rutile NiF2 (space group P42/mnm) (start: HSE06) was studied in spin-polarised G0W0 from HSE06, where its energy of the lowest unoccupied d state relative to the CBM (G0W0 on HSE06) equals 0.58 eV.
TiVB2 (space group P4/mmm, no. 123) (in the unit cell of TiVC2) was studied in MACE-MPA-0 (machine-learned potential), where its softest optical mode frequency at q = 0 (negative if unstable) equals 201.7 cm⁻¹.
Na3DyCl6 (space group P2_1/c, no. 14) was studied in DFT-HSE06 (remark: 4f levels left out), where its computed band gap equals 6.8 eV.
In the lab, PdTe2 (P-3m1) shows a density of 8.29 g/cm³ (CdI2 type, polycrystal). PdTe2 (space group P-3m1) was studied in r2SCAN+rVV10, where its ρ_calc equals 8.18 g/cm3, its ΔE vs. competing phases equals -52 meV atom⁻¹, its E_coh equals 3.50 eV/atom and its Fermi-level density of states equals 0.47 per eV per atom.
LiMg3SiAs (space group Pmm2, no. 25) was studied in DFT-HSE06, where its computed band gap equals 0.7 eV.
ThCuGe (space group P63/mmc) was studied in DFT-r2SCAN, where its computed band gap equals 0.0 eV.
LiScS2 (space group P-3m1, no. 164) was studied in DFT-r2SCAN, where its static ε_r equals 19.
Within DFT-HSE06, ThTiO4 (space group I41/amd) is found to have a computed minimum direct band gap of 5.73 eV.
wurtzite ZnS (space group P63mc) (-3% biaxial strain in the (0001) plane) was studied in DFT-PBEsol, where its (0001) out-of-plane strain equals 2.010 %.
As measured, KCl (Fm-3m) has an electron mass of 0.922 m_e (polaron mass, cyclotron resonance). Within DFT-PBEsol, rock-salt KCl (space group Fm-3m) is found to have an electron band mass of 0.44 m0.
Within r2SCAN, averaged at 300 K, post-perovskite CaPtO3 is found to have a ⟨m_h*⟩ of 2.48 m0.
As measured, AlP (zincblende, F-43m) at ambient pressure has a smallest direct gap of 3.62 eV (300 K, excitonic gap, photoluminescence). Within DFT-PBEsol, B3 aluminum monophosphide (at a pressure of 6 GPa) is found to have a computed lowest direct bandgap of 3.590 eV.
CsLi3Te2 (space group C2/m) was studied in DFT-r2SCAN, where its formation energy from the elements equals -1.2 eV/atom.
Within DFT-PBE, wurtzite InAs (space group P63mc) (+1% biaxial strain in the (0001) plane) is found to have a softest optical mode frequency at q = 0 (negative if unstable) of 39.99 cm⁻¹.
ZnBeSe2 (space group I-42d, no. 122) was studied in r2SCAN+rVV10, where its atomic volume equals 20 A^3/atom.
Co3SeSn2S (space group R3m, no. 160) was studied in PET-OMat-S (machine-learned potential), where its softest optical mode frequency at q = 0 (negative if unstable) equals 96.25 cm⁻¹.
In the lab, RbLuS2 (R-3m) shows a band gap of 4.0 eV (doped, band edge in photoluminescence excitation). RbLuS2 (space group P6_3/mmc, no. 194) was studied in r2SCAN+rVV10, where its computed band gap equals 2.8 eV.
Within r2SCAN+rVV10, RbCrSb (space group P4/nmm, no. 129) is found to have a ρ_calc of 4.54 g/cm3, an E_coh of 2.75 eV/atom and a Fermi-level density of states of 0.455 per eV per atom.
Within DFT (LDA), TiAlN2 (space group I-42d, no. 122) (in the unit cell of GaAlN2) is found to have a computed band gap of 0.0 eV.
Measurements on unstrained BP (sphalerite, F-43m) find a density of 2.97 g/cm³ (theoretical (X-ray) density). Within DFT-PBEsol, wurtzite boron monophosphide (under uniaxial strain of +1% in the [0001] direction) is found to have an a of 3.178 angstrom, a c lattice constant of 5.328 angstrom, a ρ_calc of 2.978 g/cm3, an average distance from each atom to its closest neighbor of 1.955 angstrom, a shortest B–neighbor distance in the first coordination shell of 1.955 angstrom and a largest B–ligand distance in the first coordination shell of 1.989 angstrom.
In experiments on LiCoO2 (layered, R-3m), the density is 5.1 g/cm³ (theoretical density). Within DFT-r2SCAN, LiCoO2 (lithium cobaltate) (space group C2/m, no. 12) is found to have a ρ_calc of 5.09 g/cm3, a ΔE vs. competing phases of 125 meV atom⁻¹ and an E_coh of 4.62 eV/atom.
Cu3TaS4 (copper tantalum sulfide) (space group I-42m, no. 121) was studied in optB88-vdW (remark: doubtful: it includes the strain energy of another functional's geometry), where its formation energy from the elements equals -0.7 eV/atom.
LuMgIn2 (space group P4/mmm, no. 123) was studied in DFT-PBEsol, where its magnetic moment per atom equals 0.0 μ_B/atom.
Within DFT-PBE, MnFeAs (space group P-62m, no. 189) (transition: Curie) is found to have an energy of the spin-disordered state relative to the magnetically ordered state of 124 meV per spin, a local magnetic moment size in the magnetically disordered state relative to the ordered state of 98 % and a change in pressure from ordered to disordered local moments of 1.3 GPa.